Calculated properties

Calculations on orthorhombic LaMg<sub>4</sub>Pt (#51) with r2SCAN yield a theoretical band gap of 0.00 eV.
With r2SCAN, we obtain for tetragonal ZrNb<sub>3</sub>O (#129) a theoretical band gap of 0.00 eV.
Calculations on monoclinic TiAs<sub>2</sub>O<sub>7</sub> (#14) with HSE06 yield a theoretical band gap of 4.77 eV.
With PBEsol, we obtain for tetragonal NbAuAl<sub>2</sub> (#123) (+2% biaxial strain in (100), no Poisson relaxation) a theoretical band gap of 0.00 eV.
With HSE06, we obtain for trigonal Er<sub>2</sub>GeCl<sub>2</sub> (#164) (remark: 4f levels left out) a theoretical band gap of 0.36 eV.
Calculations on triclinic C<sub>14</sub>H<sub>26</sub>NiO<sub>6</sub> (#2) with r²SCAN+rVV10 yield a theoretical band gap of 2.61 eV.
With r²SCAN+rVV10, we obtain for orthorhombic BaLa<sub>2</sub>O<sub>4</sub> (#62) a theoretical band gap of 3.51 eV.
Calculations on monoclinic Rb<sub>3</sub>Nd<sub>2</sub>DySe<sub>6</sub> (#12) with HSE06 (remark: 4f levels left out) yield a theoretical band gap of 2.66 eV.
Calculations on orthorhombic NiMgGa (#38) with HSE06 yield a theoretical band gap of 0.00 eV.
Calculations on tetragonal Cs<sub>4</sub>Sn<sub>3</sub>Br<sub>10</sub> (#139) with HSE06 yield a theoretical band gap of 1.13 eV.
With HSE06, we obtain for monoclinic AgBrCl (#8) a theoretical band gap of 0.89 eV.
Calculations on triclinic Sc<sub>2</sub>GeSe<sub>5</sub> (#2) with r²SCAN+rVV10 yield a theoretical band gap of 1.23 eV.
With HSE06, we obtain for half-Heusler HoPtBi (remark: 4f levels left out) a theoretical band gap of 0.00 eV.
Calculations on orthorhombic Sr<sub>2</sub>AgHg (#38) with rVV10 yield a theoretical band gap of 0.00 eV.
Calculations on hexagonal NaBeP (#187) with TPSSh yield a theoretical band gap of 1.26 eV.
With HISS, we obtain for tetragonal EuGa<sub>4</sub> (#139) a theoretical band gap of 0.00 eV.
With HISS, we obtain for a freestanding sheet of monoclinic ordered W<sub>0.5</sub>Mo<sub>0.5</sub>STe (#10) (1-layer) a theoretical band gap of 1.81 eV.
With HSE06, we obtain for Ca2AlC4 (I4/mmm) a theoretical band gap of 0.00 eV.
Calculations on rocksalt AgF (#225) (using the r²SCAN-relaxed structure) with HSE06 yield a theoretical band gap of 1.36 eV. Experimentally, it has a band gap of 2.8 eV (4.8 K).
Calculations on a (100) film of La2AgSn2 (about 8 Å thick (on the ordered crystal's own axes)) with HSE06 yield a theoretical band gap of 0.00 eV.
Calculations on trigonal Rb<sub>3</sub>Pa<sub>2</sub>PuO<sub>9</sub> (#164) with HSE06 yield a theoretical band gap of 2.86 eV.
Calculations on triclinic Y<sub>2</sub>MgNSe<sub>2</sub>F (#2) with r2SCAN yield a theoretical band gap of 2.80 eV.
Calculations on ferroelectric colemanite (CaB<sub>3</sub>O<sub>4</sub>(OH)<sub>3</sub>·H<sub>2</sub>O) with HSE06 yield a theoretical band gap of 7.57 eV.
With r2SCAN, we obtain for tetragonal V<sub>4</sub>Pd<sub>5</sub> (#139) a theoretical band gap of 0.00 eV.
Calculations on Ca3Al2Sb4 (C2/c) with HSE06 yield a theoretical band gap of 0.91 eV.
With r2SCAN, we obtain for PtAs (P63/mmc) a theoretical band gap of 0.00 eV.
With HSE06, we obtain for tetragonal PmOI (#129) (remark: 4f levels left out) a theoretical band gap of 4.64 eV.
Calculations on orthorhombic VMoB<sub>3</sub> (#63) with HSE06 yield a theoretical band gap of 0.00 eV.
Calculations on monoclinic ScIrCl<sub>6</sub> (#5) with HSE06 yield a theoretical band gap of 3.61 eV.
Calculations on tetragonal La<sub>2</sub>O<sub>2</sub>Te (#139) with HSE06 yield a theoretical band gap of 2.77 eV.
Calculations on orthorhombic SiO<sub>2</sub> (#33) with HSEsol yield a theoretical band gap of 7.56 eV. As measured, SiO2 (phase not stated) has a band gap of 9.0 eV (300 K).
With HSE06, we obtain for tetragonal TaCo<sub>4</sub>Si<sub>5</sub> (#123) a theoretical band gap of 0.00 eV.